At the r2SCAN level, Cd2LiNaCl6 (space group R3, No. 146) shows an energy above the convex hull of 22 meV per atom, a cohesion energy of 2.90 eV/atom and a ρ_calc of 3.36 g/cm³.

At the r²SCAN+rVV10 level, a random alloy of AgIn(Te0.375Se0.625)2 (space group I-42d, No. 122) shows an E_f of -0.43 eV/atom.

According to r²SCAN+U, Zr4Cu3SrO12 (space group Im-3, No. 204) has a mean local plus induced spin moment per Cu atom of 1 Bohr magnetons.

At the r2SCAN level, In3PdLa6 (space group P21/m, No. 11) shows a principal component of the electric field gradient at the palladium site of 3.77 ×10²¹ V/m², an asymmetry parameter of the electric field gradient at Pd of 0.44, a modulus of the palladium nuclear quadrupole coupling e²Qq/h of 60.2 MHz and a highest Pd NQR frequency of 17.4 MHz.

At the r2SCAN level, Ti6C4As (space group Cmcm, No. 63) shows an optical absorption per unit volume of a small spherical particle in water between 400 and 700 nm of 12 μm²/μm³ and an optical absorption per unit volume of a small spherical particle in water between 700 and 1350 nm of 5.7 μm²/μm³.

At the strained cells' levels (r²SCAN, without spin-orbit coupling) level, ordered SrSe0.25S0.75 (space group C2/m, No. 12) shows an electron deformation potential of 4.0 eV.

At the r2SCAN level, CaCu3Ga4 (space group P4/mmm) shows an interband part of Im ε(ω) at a photon energy of 0.5 eV of 72, an interband part of Im ε(ω) at a photon energy of 0.75 eV of 53, an interband part of Im ε(ω) at a photon energy of 1 eV of 44, an interband part of Im ε(ω) at a photon energy of 1.25 eV of 27, an interband part of Im ε(ω) at a photon energy of 1.5 eV of 19 and an interband part of Im ε(ω) at a photon energy of 2 eV of 16.

According to r2SCAN, K4P4O12·2H2O (space group P-1, No. 2) has an electron effective mass at 10° from the normal to the ab plane of 0.58 m₀ and a conduction-band effective mass normal to that direction of 0.54 m₀.

At the HSE06 + spin-orbit coupling level, electrons in CaB2S3O13 (space group P21/m, No. 11) shows a maximum power factor divided by relaxation time at room temperature with a Seebeck coefficient magnitude of at least 100 μV/K of 3.2 ×10¹⁰ W/(m K² s).

At the r²SCAN+rVV10 level, tetragonal Zr3Te(110) deposited on cubic NaCl(100) shows a shortest film–substrate distance of 2.82 Å and an interface dipole (ID) of 1.08 eV.

According to r2SCAN, Ir3Fe2Cr (space group Cmmm, No. 65) has a magnitude of the Cr spin magnetic moment with spin-orbit coupling of 2.63 Bohr magnetons and a magnitude of the Fe spin magnetic moment with spin-orbit coupling of 3.12 Bohr magnetons.

According to r2SCAN, Au4Mg2LaCa (space group P4/mmm, No. 123) has a ρλ product along the least favorable axis of 12.3 ×10⁻¹⁶ Ω m².

According to mBJ, perovskite MnTlF3 has a largest single-site spin moment (m_max) of 4.602 Bohr magnetons. Experiment gives MnTlF3 (Pm-3m) an ordered moment of 4.9 μB (for Mn, neutron powder diffraction).

At the r2SCAN level, Ga3CuNi4La2 (space group P-4m2, No. 115) shows a V/N of 17.1 Å³ per atom.

According to r²SCAN + spin-orbit coupling, ScCuTe2 (space group C2/m, No. 12) (remark: The undoped crystal's own electrons and holes change the coefficient by 10 μV/K or more up to 10¹⁸ per cm³ at 300 K, up to 10¹⁹ at 600 K and up to 10²⁰ at 900 K, and the second set's often at heavier doping and lower temperature too. Those values hang on the gap, and on giving electrons and holes the same relaxation time. r2SCAN usually makes a gap too narrow. HSE06 gives these bands a gap of 0.48 eV) has a Seebeck coefficient along the most conductive principal axis at room temperature without doping of 67 μV K⁻¹, a Seebeck coefficient along the most conductive principal axis at 600 K without doping of -36 μV K⁻¹, a Seebeck coefficient along the most conductive principal axis at 900 K without doping of -25 μV K⁻¹, a Seebeck coefficient α without doping (second most conductive axis, T = 300 K) of 47 μV K⁻¹, a Seebeck coefficient α without doping (second most conductive axis, T = 600 K) of 164 μV K⁻¹ and a Seebeck coefficient α without doping (second most conductive axis, T = 900 K) of 41 μV K⁻¹.

At the r2SCAN level, Au2AgSr2 (space group Immm, No. 71) shows an E_f of -0.64 eV/atom.

At the r2SCAN level, MgBaH4 (space group Cmcm, No. 63) shows a modulus of rigidity (G) of 31.0 GPa, a Young's modulus of 72.9 GPa, a Poisson's ratio of 0.17, a ρ_calc of 3.40 g/cm³, a bulk modulus B of 36.6 GPa and a universal anisotropy factor A_U of 0.83.

According to r²SCAN+rVV10, PtBa2Sb3 (space group Fmmm, No. 69) has a perceptual lightness L* of 72, a CIE a* of 2, a CIE b* of -1 and a C* (CIELAB color) of 2.

According to r²SCAN with HSE06 band edges, the magnesium self-interstitial in trirutile-type Ta2MgO6 (remark: further charges may be stable) has a (2+/+) defect level above the top of the valence band of 3.88 eV and a (2+/+) defect level below the bottom of the conduction band of 0.52 eV.

According to r2SCAN, IrNi2Sr2 (space group C2/c, No. 15) has a modulus of the nickel nuclear quadrupole coupling e²Qq/h of 13.0 MHz and a highest Ni NQR frequency of 7.04 MHz.

At the HSE06 level, NiNa6O4 (space group Cc, No. 9) shows a magnitude of the largest Ni magnetic moment within atomic spheres of 1.62 Bohr magnetons.

At the r²SCAN+rVV10 level, ordered GeTe0.8Se0.2 (space group I4/mmm, No. 139) shows a B/G ratio of 1.19, a longitudinal acoustic velocity of 4.28 km/s, a transverse sound velocity of 2.69 km/s, a v_m of 2.96 km/s, a Debye temperature of 300 K and a minimum lattice thermal conductivity of 0.62 W m-1 K-1.

According to HSEsol, CoRu7Nb2 (space group P3m1, No. 156) has a net spin moment of 0.21 μ_B/atom.

At the r²SCAN+U level, Ti2MnSr3O9 (space group P-3m1, No. 164) (300 K) shows a 50% quantile of the κ_L-weighted phonon frequency distribution for a 100 nm grain size of 172 cm-1 and a 90% quantile of the κ_L-weighted phonon frequency distribution for a 100 nm grain size of 385 cm-1.

At the r²SCAN+rVV10 and r²SCAN level, CdMg2Te3 (space group Cc, No. 9) shows an α_e of 0.514, an electron polaron binding energy E_p of 14 meV, a polaron effective mass m*_p (electron) of 0.19 m₀, a hole Fröhlich parameter α_h of 1.13, a stabilisation energy of the hole polaron of 32 meV and a h⁺ polaron eff. mass of 0.99 m₀.

At the r²SCAN+rVV10 shifted to the HSE06 gap level, InAgTeSe (space group Cc, No. 9) shows a computed absorption onset relative to the band gap of 0.13 eV, an energy at which direct absorption first reaches 10 per micrometre of 2.16 eV, a 589 nm absorption coefficient due to k-conserving transitions of 9.1 per μm and an ideal solar cell efficiency for a 0.5 μm thick absorber with direct absorption only of 27.5 %.

At the r2SCAN level, Zr4CN3 (space group R-3m, No. 166) shows an E_f of -1.73 eV/atom.

At the r2SCAN level, Y2CoAgC (space group P4/mmm) shows a K_0 of 105 GPa.

According to r2SCAN, Al2SiO5 (space group Pm, No. 6) has an energy above the convex hull of 57 meV per atom, a cohesion energy of 6.41 eV/atom and a ρ_calc of 3.12 g/cm³. Experiment gives Al2SiO5 (andalusite, Pnnm) a density of 3.18 g/cm³ (printed as specific gravity).

According to r2SCAN, Rh2MgCa2 (space group P4/mbm, No. 127) has an E_f of -0.38 eV/atom.

According to HISS, full-Heusler AlCo2Mn (remark: doubtful) has a V/N of 13.8 Å³ per atom.

At the r2SCAN level, CoSb2-type IrN2 shows a large-polaron binding energy for holes of 2 meV and an electron polaron binding energy (Fröhlich model) of 4 meV.